First-principles data

When a sodium-on-lithium substitution (Na<sub>Li</sub>) in layered LiO<sub>2</sub>Rh (site fraction 1/13) is calculated with DFT-r2SCAN, the cell length a is 3.048 angstrom, the unit cell dimension c is 14.20 angstrom, the average of the 6 shortest interatomic distances from the doping site is 2.242 angstrom and the volume change per atom is 1.298 %.
When an arsenic-on-oxygen substitution (As<sub>O</sub>) (site 3 of 3) in Ba<sub>2</sub>F<sub>4</sub>O<sub>3</sub>W (space group Cc) (site fraction 1/12) is calculated with DFT-HSE06, the cell length a is 11.99 angstrom, the unit-cell parameter b is 9.431 angstrom, the unit cell dimension c is 7.407 angstrom, the average of the 2 shortest interatomic distances from the doping site is 2.519 angstrom and the volume change per atom is 5.755 %.
We ran DFT-r2SCAN on chalcostibite CuS<sub>2</sub>Sb and found that its cell length a is 6.084 angstrom, its unit-cell parameter b is 3.794 angstrom and its unit cell dimension c is 14.554 angstrom. In the lab, it shows a = 6.018, b = 3.796, c = 14.495 Å (diffraction, on the paper's own axes).
We ran DFT-r2SCAN on an antimony-on-tin substitution (Sb<sub>Sn</sub>) in BSc<sub>3</sub>Sn (space group R-3m) (site fraction 1/7) and found that its cell length a is 6.569 angstrom, its unit cell dimension c is 8.047 angstrom, its average of the 12 shortest interatomic distances from the doping site is 3.302 angstrom and its volume change per atom is -0.162 %.
When A15 SnV<sub>3</sub> is calculated with r2SCAN+rVV10, the cell length a is 5.006 angstrom. Experiment gives it a = 4.931 Å (diffraction).
When Pb substituting for Sb in Au2In2SnSb (space group P-4m2) (1 in 4) is calculated with DFT-r2SCAN, the cell length a is 4.726 angstrom, the unit cell dimension c is 6.704 angstrom, the average of the 4 shortest interatomic distances from the doping site is 2.975 angstrom and the volume change per atom is 0.419 %.
When As<sub>3</sub>Ga<sub>7</sub>N<sub>2</sub>P<sub>2</sub> (space group R3m) (+1.5% (0001) biaxial strain) is calculated with DFT-r2SCAN, the cell length a is 3.807 angstrom, the unit cell dimension c is 63.92 angstrom, the crystallographic density D<sub>x</sub> is 4.985 g/cm^3, the average distance from each atom to its closest neighbor is 2.226 angstrom, the smallest first-neighbour distance of gallium is 1.942 angstrom and the maximum distance from Ga to its first-shell neighbors is 2.438 angstrom.
We ran DFT-HSE06 on Al<sub>3</sub>AsGaSb<sub>3</sub> (space group Pmm2) (-1.5% (100) biaxial strain) and found that its cell length a is 4.320 angstrom, its unit-cell parameter b is 8.433 angstrom, its unit cell dimension c is 5.939 angstrom, its crystallographic density D<sub>x</sub> is 4.535 g/cm^3, its average distance from each atom to its closest neighbor is 2.551 angstrom and its smallest first-neighbour distance of arsenic is 2.456 angstrom.
We ran r2SCAN+D4 on YGa2 (space group P6/mmm) and found that its cell length a is 4.164 angstrom and its unit cell dimension c is 4.111 angstrom. Experimentally, it has a = 4.217, c = 4.111 Å (diffraction).
When CaNaSnTl (space group F-43m) is calculated with DFT-r2SCAN, the cell length a is 7.623 angstrom, the crystallographic density D<sub>x</sub> is 5.791 g/cm^3, the average distance from each atom to its closest neighbor is 3.301 angstrom and the Na–neighbour distance averaged over the 8 closest atoms is 3.301 angstrom.
We ran DFT-r2SCAN on a platinum-on-ruthenium substitution (Pt<sub>Ru</sub>) (site 5 of 8) in IrNi<sub>2</sub>Ru<sub>4</sub> (space group P3m1) (Pt doping level: 4.17%) and found that its cell length a is 2.684 angstrom, its unit cell dimension c is 29.02 angstrom, its average of the 12 shortest interatomic distances from the doping site is 2.684 angstrom and its volume change per atom is 0.329 %.
When NiPtTiZn (space group I-4m2) is calculated with DFT-r2SCAN, the cell length a is 3.849 angstrom, the unit cell dimension c is 7.297 angstrom, the crystallographic density D<sub>x</sub> is 11.27 g/cm^3 and the average distance from each atom to its closest neighbor is 2.652 angstrom.
We ran DFT-PBEsol on Al<sub>4</sub>MnNi<sub>5</sub> (space group P4/mmm) and found that its cell length a is 2.857 angstrom, its unit cell dimension c is 14.39 angstrom, its crystallographic density D<sub>x</sub> is 6.451 g/cm^3 and its average distance from each atom to its closest neighbor is 2.476 angstrom.
We ran DFT-r2SCAN on Al<sub>2</sub>BaO<sub>6</sub>Zr (space group R32) and found that its cell length a is 5.344 angstrom, its unit cell dimension c is 13.14 angstrom, its crystallographic density D<sub>x</sub> is 5.804 g/cm^3, its average distance from each atom to its closest neighbor is 1.995 angstrom, its smallest first-neighbour distance of aluminum is 1.866 angstrom and its maximum distance from Al to its first-shell neighbors is 2.017 angstrom.
We ran BEEF-vdW on Mo<sub>2</sub>S<sub>3</sub> (space group P2<sub>1</sub>/m) and found that its cell length a is 6.189 angstrom, its unit-cell parameter b is 3.213 angstrom, its unit cell dimension c is 8.723 angstrom and its ∠(a, c) is 102.82 deg.
When F<sub>4</sub>Fe (space group Cmmm) (under uniaxial strain of +0.75% in the [100] direction) is calculated with r2SCAN+rVV10 (remark: not the ground state; doubtful: two programs disagree under rVV10), the cell length a is 5.928 angstrom, the unit-cell parameter b is 6.774 angstrom and the mean transverse strain ε<sub>trans</sub> is 1.282 %.
When InPbSb (space group P6<sub>3</sub>mc) is calculated with DFT-r2SCAN, the cell length a is 4.401 angstrom, the unit cell dimension c is 11.39 angstrom, the crystallographic density D<sub>x</sub> is 7.715 g/cm^3, the average distance from each atom to its closest neighbor is 3.069 angstrom, the smallest first-neighbour distance of antimony is 3.030 angstrom and the maximum distance from Sb to its first-shell neighbors is 3.149 angstrom.
We ran DFT-r2SCAN on Mg2CdZn2O5 (space group R-3m) and found that its cell length a is 3.059 angstrom, its unit cell dimension c is 37.83 angstrom, its crystallographic density D<sub>x</sub> is 6.040 g/cm^3, its average distance from each atom to its closest neighbor is 2.145 angstrom, its smallest first-neighbour distance of oxygen is 2.107 angstrom and its maximum distance from O to its first-shell neighbors is 2.330 angstrom.
We ran DFT-r2SCAN on α-B (space group R-3m) (+1.2% (0001) biaxial strain) and found that its cell length a is 4.958 angstrom, its unit cell dimension c is 12.49 angstrom, its crystallographic density D<sub>x</sub> is 2.430 g/cm^3, its average distance from each atom to its closest neighbor is 1.727 angstrom, its smallest first-neighbour distance of boron is 1.671 angstrom and its maximum distance from B to its first-shell neighbors is 2.055 angstrom. Experimentally, unstrained B (phase not stated) has a density of 2.3 g/cm³ (293 K). Experimentally, unstrained B (α-rhombohedral, R-3m) has a = 4.91, c = 12.57 Å.
When AgBiBr<sub>6</sub>Cs<sub>2</sub> (space group Fm-3m) is calculated with SCAN, the cell length a is 11.297 angstrom. As measured, AgBiBr6Cs2 (Fm-3m) has a = 11.25 Å (cubic double perovskite, single crystal, 298 K).
We ran DFT-r2SCAN on GaPd<sub>6</sub>Zr (space group Amm2) and found that its cell length a is 7.849 angstrom, its unit-cell parameter b is 5.602 angstrom, its unit cell dimension c is 16.78 angstrom, its crystallographic density D<sub>x</sub> is 10.80 g/cm^3, its average distance from each atom to its closest neighbor is 2.742 angstrom and its smallest first-neighbour distance of palladium is 2.665 angstrom.
When P substituting for Sn (next to 3 Ge and 1 Si) in Sn2Ge7Si7 (space group Pm) (1 in 4) is calculated with DFT-r2SCAN, the cell length a is 6.932 angstrom, the unit-cell parameter b is 3.961 angstrom, the unit cell dimension c is 13.07 angstrom, the average of the 4 shortest interatomic distances from the doping site is 2.422 angstrom and the volume change per atom is -1.994 %.
When mullite-type Bi<sub>2</sub>Fe<sub>4</sub>O<sub>9</sub> is calculated with DFT-r2SCAN, the cell length a is 8.010 angstrom, the unit-cell parameter b is 8.455 angstrom and the unit cell dimension c is 6.008 angstrom. Measurements on it find a = 7.905, b = 8.428, c = 6.005 Å (diffraction, on the paper's own axes).
When Ru2TiGe (space group Fm-3m) is calculated with DFT-PBE, the cell length a is 6.081 angstrom. Experimentally, it has a = 6.034 Å (polycrystal, 300 K, powder X-ray diffraction).